DFT results

Task: estimate the r2SCAN result for Pr3Os4Al12 (space group P63/mmc) (remark: 4f moments left out).
Answer: largest atomic magnetic moment 0.06 μB, μ_0M_s 0.03 T, magnitude of the spin polarization at the Fermi level 4 % and energetic preference for ferromagnetism over the lowest-lying alternative ordering 10 meV per magnetic atom

Task: estimate the SCAN+rVV10 result for BaKP (space group F-43m).
Answer: ΔHf -0.86 eV/atom

Q: What does TASK give for Cs2NaO9Ta3 (space group P-3m1)?
A: The me* is 0.44 m_e.

Q: What does r2SCAN+rVV10 give for AgCaScTe3 (space group Cmcm)?
A: The conduction-band density-of-states effective mass is 1.0 m_e, the conduction band effective density of states Nc at 300 K is 2.5e+19 cm^-3, the energy distance from the lowest conduction band to the next is 0.00 eV, the hole effective mass is 0.52 m_e, the m*_DOS,h is 0.99 m_e and the effective valence band density of states (300 K) is 2.5e+19 cm^-3.

Task: estimate the r2SCAN result for a neutral vacant C site (Va_C) in CNbTa (space group Pnma).
Answer: total magnetic moment change ΔM upon vacancy formation 0.00 μB

Q: What does r2SCAN+rVV10 give for Y3Zr2Sb3 (space group P63/mcm)?
A: The volume per atom is 25.0 Å³/atom.

Q: What does r2SCAN with HSE06's shift give for 58.3ZnO–20.8MgO–16.7SnO2–4.2Ga2O3 glass (mol%) (remark: a learned potential made the glass)?
A: The RI at 633 nm is 1.983.

Q: What does PBE0 give for OZn (remark: of the electrons alone, at long wavelengths)?
A: The optical refractive index is 1.93 and the optical birefringence is 0.0151.
In the lab, OZn (P63mc) shows a refractive index of 2.013 (zincite, at 589 nm) and a size of the birefringence of 0.016 (hexagonal, at 589 nm).

Task: estimate the HSE06 result for Li2SeO4·H2O(10-1) (space group P21) (outermost layer H, subsurface H, a half layer of O and LiO, from the bulk band edges).
Answer: E_vac − E_CBM 1.61 eV

Q: What does r2SCAN+rVV10 give for Sn3Sb2Se6 (space group P-3) (remark: metallic, and in good metals electrons carry most of the heat)?
A: The ratio of bulk modulus to shear modulus is 2.76, the longitudinal acoustic velocity is 2.98 km s⁻¹, the speed of sound (transverse waves) is 1.47 km s⁻¹, the mean sound velocity vm is 1.66 km s⁻¹, the characteristic Debye temperature Θ is 160 K and the lower limit of lattice thermal conductivity is 0.35 W/m·K.

Q: What does r2SCAN+rVV10 give for RbKMg2Sb2 (space group P4mm)?
A: The computed spin-orbit-corrected direct band-gap energy is 1.45 eV.

Q: What does r2SCAN give for Rb2LuSbTe4 (space group P2/m)?
A: The crystallographic density Dx is 5.476 g cm⁻³, the nearest-neighbor distance averaged over all atoms is 3.213 Å, the unit-cell edge length a is 7.810 Å, the b is 4.478 Å, the c lattice constant is 8.859 Å and the β (conventional cell) is 106.8 degrees.

Q: What does PET-OMAD-S (machine-learned potential) give for α2-AlTi3?
A: The volume per atom is 16.1 Å³/atom.
In the lab, it shows a volume of 16.72 Å³/atom (300 K, diffraction).

Task: estimate the r2SCAN+rVV10 result for C9H6OS (space group Pc).
Answer: C 2p electron count per atom (filled states) 2.8, band center ε_2p − E_VBM of occupied C states -4.76 eV, H 1s electron count per atom (filled states) 0.7, band center ε_1s − E_VBM of occupied H states -5.61 eV, O 2p electron count per atom (filled states) 4.6 and band center ε_2p − E_VBM of occupied O states -3.19 eV

Q: What does r2SCAN+rVV10 give for Cs2Tl3InBr6 (space group C2/m)?
A: The band center ε_5s − E_VBM of occupied In states is -2.44 eV, the In 5p electron count per atom (filled states) is 0.8, the Br 4p electron count per atom (filled states) is 5.5 and the band center ε_4p − E_VBM of occupied Br states is -1.95 eV.

Q: What does r2SCAN give for Au2Hf(110) (space group I4/mmm)?
A: The surface energy is 1.20 J/m².

Q: What does r2SCAN+rVV10 shifted to the HSE06 gap give for AgNaRbSb (space group P21/m)?
A: The long-wavelength limit of the optical refractive index n∞ is 2.86, the high-frequency dielectric constant is 8.19, the real part of the complex refractive index at 589 nm is 3.49, the long-wavelength birefringence is 0.587, the birefringence at a wavelength of 589 nm is 1.034 and the lowest photon energy with direct absorption coefficient α_dir ≥ 1 μm⁻¹ is 1.56 eV.

Q: What does PBEsol give for Zn3ZrTi2N6 (space group P31m) (remark: doubtful)?
A: The me* is 2.25 m_e.

Q: What does r2SCAN+rVV10 with HSE06 band edges give for Cd-site Ni (Ni_Cd) in CdTe (remark: further charges may be stable)?
A: The acceptor level (0/-) above Ev is 1.16 eV and the acceptor level (0/-) below Ec is 0.41 eV.
In experiments on CdTe (F-43m), the defect level below the conduction band is 0.92 eV (for Ni, deep acceptor, Cd site).

Q: What does PBEsol give for Nb6Re (space group R-3)?
A: The volume per atom is 16.9 Å³/atom.

Task: estimate the r2SCAN+rVV10 result for Tl3Ba2US6 (space group C2/m).
Answer: stiffness coefficient c46 9.0 GPa

Task: estimate the r2SCAN with spin–orbit coupling result for holes in SrZnTeO5 (space group C2/c).
Answer: maximum PF/τ at 300 K 22 ×10¹⁰ W/(m K² s), maximum PF/τ at 600 K 32 ×10¹⁰ W/(m K² s) and maximum PF/τ at 900 K 32 ×10¹⁰ W/(m K² s)

Q: What does r2SCAN give for Ba4Pt3Ag (space group Pmm2)?
A: The computed Eg (with SOC) is 0.00 eV.

Task: estimate the LAK result for InIrMgZr (space group F-43m).
Answer: orientationally averaged effective hole mass (harmonic average) 0.545 m_e

Q: What does r2SCAN+rVV10 give for Cl5InNp (space group C2/c)?
A: The absolute local spin moment on Np including SOC is 2.69 μB.

Q: What does r2SCAN+rVV10 with HSE06 band edges give for HfO2 (010) (Pbca)/orthorhombic ScAlN2 (010) [wurtzite (10-10)], lattice match 2?
A: The valence band offset Ev(HfO2) − Ev(ScAlN2) is -1.42 eV and the conduction band offset Ec(HfO2) − Ec(ScAlN2) is 0.377 eV.

Task: estimate the r2SCAN result for ScGaB (space group P-6m2).
Answer: crystallographic density Dx 4.61 g cm⁻³, atomization energy per atom 4.91 eV/atom and N(EF) 0.613 per eV per atom

Q: What does r2SCAN give for Gd(OH)2Cl (space group P21/m)?
A: The single-axis rms displacement u_rms (Gd, 298 K) is 0.083 Å, the single-axis rms displacement u_rms (O, 298 K) is 0.093 Å, the single-axis rms displacement u_rms (H, 298 K) is 0.166 Å and the single-axis rms displacement u_rms (Cl, 298 K) is 0.112 Å.

Task: estimate the r2SCAN result for AgIn2Mg5 (space group Imm2).
Answer: lightness (L*) 93, a* (CIELAB colour) 1, CIELAB yellow-blue coordinate b* 0.00 and C*ab 1

Task: estimate the PBEsol result for BaBiO6Pt (space group P312) (+0.5% strain applied along the [11-20] axis).
Answer: lowest zone-center optical phonon frequency (negative if imaginary) 89.35 1/cm

Q: What does r2SCAN+rVV10 give for MgNa6O24P4Si2Zr3 (space group P1)?
A: The self-trapped hole (STH) binding energy is 1.25 eV and the position of the hole polaron level relative to the valence band edge is 2.74 eV.

Q: What does r2SCAN+rVV10 give for AgAu2SiTe4 (space group I-42m)?
A: The stiffness coefficient c11 is 67.1 GPa, the stiffness coefficient c12 is 55.6 GPa, the stiffness coefficient c13 is 54.1 GPa, the stiffness coefficient c33 is 67.9 GPa, the stiffness coefficient c44 is 18.2 GPa and the stiffness coefficient c66 is 18.1 GPa.